DFT results

Crystal  Symmetry  Method  Formation energy [eV/atom]  measured
YNiRhGe2  P4/nmm  DFT (r2SCAN)  -0.86  -
C2N2S3  Pnma  r²SCAN+D3(BJ)  0.36  -
bytízite (Cu3SbSe3)  -  DFT (r2SCAN)  -0.18  formation enthalpy = -164 kJ/mol (powder, 298 K, EMF)
BaSrY4O8  F-43m  DFT (PBEsol)  -3.38  -
BaZn2Al2  I4/mmm  DFT (r2SCAN)  -0.28  -
K4AsBr  I4_1/amd  r²SCAN+rVV10  -0.94  -
Er2Rh3Ge  R-3m  DFT (r2SCAN)  -0.99  -
Mg2AlTaO6  Fm-3m  DFT (r2SCAN)  -2.70  -